First-principles data

Mn2FeO3 (space group P-3m1); HSE06 hybrid DFT; maximum spin magnetic moment on a single atom 4.237 μB
Li2BaTa2O7 (space group I4/mmm); r2SCAN meta-GGA; total magnetic moment per atom 0.00 Bohr magnetons per atom
HfMnP (space group P-62m); DFT (PBEsol); ρ_calc 10.79 g/cm^3; density of states at the Fermi level 0.52 per eV per atom
K2AuSb (space group P6_3/mmc); HSE06 with spin-orbit coupling; E_g (HSE06+SOC) 0.14 eV; HSE06 topologically non-trivial gap 0.14 eV
NbIBr3 (space group Cc); HSE06 hybrid DFT; calculated bandgap energy 0.91 eV
β-copper iodide (space group P-3m1); vdW-DF-cx; total magnetic moment per atom 0.00 Bohr magnetons per atom
YPdGe (space group Imm2); DFT (PBEsol); full-QHA α_V/3 at 300 K (PBEsol) 12.5 ppm/°C; degree of compensation of positive thermal expansion by NTE modes at T = 300 K, calculated with PBEsol 0.0 %
AlBP2 (space group P3m1); DFT (PBEsol) (remark: without LO-TO splitting); highest Γ-point phonon frequency 696 cm-1
zincblende aluminum phosphide (space group F-43m), -1% [001] uniaxial strain; GLLB-SC (remark: doubtful: the result may have an error that comes from the set-up or the analysis); average electron effective mass 0.35 m_e
GeClF (space group P21/c); r2SCAN+rVV10; volume per atom 21.7 Å³ per atom
NdOsSi3 (space group I4mm); r2SCAN meta-GGA; formation energy -0.65 eV/atom
L12 TmTl3; PBEsol, at 300 K with vibrations; finite-temperature volume V at 300 K (DFT-PBEsol, vibrations included) 25.60 Å³ per atom [measured: volume = 25.22 Å³/atom (diffraction)]
NbW8Mn (space group R3m), non-spin-polarized; r2SCAN meta-GGA; modulus of rigidity (G) 141 GPa; elastic modulus (E) 366 GPa
YMg2Co2 (space group Cmcm); r2SCAN meta-GGA; ρ_calc 4.39 g/cm^3; crystal binding energy relative to isolated atoms 3.48 eV/atom; density of states at the Fermi level 0.66 per eV per atom
Ag2S (silver sulphide) (space group R-3m); r2SCAN+D4; ρ_calc 6.00 g/cm^3; ΔE vs. competing phases 63 meV atom⁻¹ [measured: Ag2S (α, monoclinic, P21/c): density = 7.3 g/cm³]
HfTaC2 (space group R-3m); DFT (PBE); modulus of rigidity (G) 207 GPa; elastic modulus (E) 499 GPa [measured: HfTaC2 (alloy, Fm-3m): Young's modulus = 549 GPa (95.7% dense)]
LiBi2OsO6 (space group R3); HSE06 hybrid DFT; formation energy -1.21 eV/atom
Ba3PbF8 (space group Pm-3m); DFT (PBEsol); Hill shear modulus 25.15 GPa; Hill Young's modulus E_H 66.93 GPa; highest zone-center phonon frequency of the computed cell 322.4 cm-1; enthalpy of mixing ΔH_mix from the Fm-3m end members PbF2 and BaF2 4.045 meV atom⁻¹; ν (Hill average) 0.331; longitudinal wave speed c_L in a polycrystal 4.168 km s⁻¹
LiTlSe (space group P4/nmm); r2SCAN+rVV10; volume per atom 23.6 Å³ per atom
BiTeBr (bismuth tellurobromide) (space group P3m1); r2SCAN+rVV10; electron density-of-states effective mass 0.26 m_e; lightest principal electron mass 0.17 m_e; maximum directional electron effective mass 0.79 m_e; vertical energy gap from the conduction band edge to the next band up 0.86 eV; hole DOS mass 1.59 m_e; effective hole mass m_h* along the direction of smallest mass 0.73 m_e [measured: electron mass = 0.16 m_e (in the basal plane, Shubnikov-de Haas oscillations)]
CsIn(CO3)2 (space group R-3c), temperature: 300; Boltzmann equation in r2SCAN; avg. lattice thermal conductivity (LTC) at 300 K with the r2SCAN meta-GGA 1.36 W/(m K); average phonon broadening relative to mode frequency at 300 K from the BTE with the r2SCAN functional 4.0 %; Wigner coherence term as a fraction of the total lattice thermal conductivity at 300 K (r2SCAN, Boltzmann transport) 17 %
InGa2Sb3 (space group Imm2); PET-OMat-S (machine-learned potential); lowest Γ-point phonon frequency excluding acoustic modes (imaginary reported as negative) 43.81 cm-1
ilmenite-type calcium metaplumbate; G0W0@r2SCAN (with r2SCAN's spin-orbit coupling added); calculated smallest direct gap from G0W0 with spin-orbit coupling 3.34 eV; calculated difference between the direct and fundamental band gaps (G0W0+SOC) 0.23 eV
CuGaSi2As4 (space group I-42m); r2SCAN meta-GGA; average electron effective mass 0.18 m_e